Calculated properties

At the r2SCAN+U level, La3Ga2CrO9 (P-3m1) shows a quadrupole coupling size (Cr) of 0.357 MHz and a highest NQR line (Cr) of 0.180 MHz. According to r2SCAN+rVV10 with HSE06 band edges, Cu$_{3}$NbSe$_{4}$(110) [P$\bar{4}$3m] on AgSbF$_{6}$(110) [Ia$\bar{3}$] has a valence offset (film less substrate) of 2.85 eV and a conduction offset (film less substrate) of 1.66 eV. According to r2SCAN-L, monoclinic BiIn$_{2}$LaSe$_{4}$ (P2/m) has a calculated widest gap near the Fermi level of 0.253 eV and a calculated gap between filled and empty levels of 0.253 eV. Measurements on AgAsS2 (phase not stated) find a smallest direct gap of 2.14 eV (293 K, photoconductivity spectral maximum). According to HSE, trechmannite (AgAsS$_{2}$) has a calculated least direct gap of 2.33 eV. According to M05-2X, Mg2Hg2ZnS5 (Cm) has a calculated widest gap near the Fermi level of 4.549 eV and a calculated gap between filled and empty levels of 4.549 eV. In the lab, VO2 (P42/mnm) shows a volume of 9.77 Å³/atom (diffraction). At the r²SCAN level, VO$_{2}$(R) shows a volume of 9.8 Å³ per atom. At the r²SCAN level, monoclinic PdMg$_{3}$La (P2$_{1}$/m) shows a mean Bader basin volume (La) of 26.0 Å³, a mean Bader basin volume (Mg) of 17.5 Å³ and a mean Bader basin volume (Pd) of 40.9 Å³. At the r²SCAN level, orthorhombic Ga$_{3}$Au$_{5}$Y$_{2}$ (Cmc2$_{1}$) shows a states at Fermi level with spin-orbit coupling of 0.40 per eV per atom. According to HSE, rhombohedral Np$_{3}$URb$_{3}$Se$_{8}$ (R$\bar{3}$m) has a calculated band gap of 1.72 eV. According to r²SCAN, monoclinic PtSc$_{6}$P$_{2}$S$_{3}$ (C2/m) has an interband ε2 (3 eV) of 7.6 and an interband ε2 (5 eV) of 8.8. According to r2SCAN shifted to the HSE06 gap, Sc3NpS6 (P21/m) has a refractive index at 589 nm (along b) of 2.79, a refractive index at 589 nm (at 28° from a) of 3.06 and a refractive index at 589 nm (at 48° from c) of 3.10. According to GGA-PBEsol, orthorhombic InTi$_{3}$N (Pmmm) has a bulk modulus of 138 GPa. According to HSE06 with spin–orbit coupling, holes in ZnHfN2 (I41/amd) has a Seebeck coefficient at 900 K (doping 1e+18 per cm³) of 697 μV/K, a Seebeck coefficient at 900 K (doping 1e+19 per cm³) of 499 μV/K, a Seebeck coefficient at 900 K (doping 1e+20 per cm³) of 303 μV/K and a Seebeck coefficient at 900 K (doping 1e+21 per cm³) of 120 μV/K. At the r2SCAN+rVV10 level, hexagonal ordered In$_{0.25}$Al$_{0.75}$Te (P6$_{3}$mc) (temp. 300 K) shows a median speed (heat carriers along the best direction) of 1.4 km/s and a median lifetime (heat carriers along the best direction) of 34 ps. At the r²SCAN level, the (110) surface of Sc2HfGa (P4/mmm) (4.5 Å film) shows a work function of 3.64 eV. In experiments on FeAl (Pm-3m), the ordered moment is 0 μB (for Fe). According to GGA-PBE, FeAl (Pm-3m) has a spin moment of Fe of 0.73 μB.